First-principles data

Ag3 Al1 Zn12 in P4/mmm, no. 123 / r2SCAN meta-GGA / Ag 4d PDOS at E_F (states/eV/Ag atom) 0.056 / Zn 3d PDOS at E_F (states/eV/Zn atom) 0.009 / Al 3p PDOS at E_F (states/eV/Al atom) 0.31
amorphous Te53Si35In12 / r²SCAN+rVV10 (remark: a learned potential made the glass; this method failed its lab check; its conductivities tend to be low) / Allen–Feldman thermal conductivity κ_AF at 300 K 0.124 W/mK / thermal diffusivity coefficient at 300 K 0.108 mm²/s
C12H14MnN4O14 in P-1, no. 2 / BEEF-vdW / volume per atom 10.6 A^3/atom [experiment: volume 9.99 Å³/atom (297 K, diffraction)]
CaPbO3 in Pnma, (100) surface, 11.8 Å film / MS-B86bl / surface EA 5.13 eV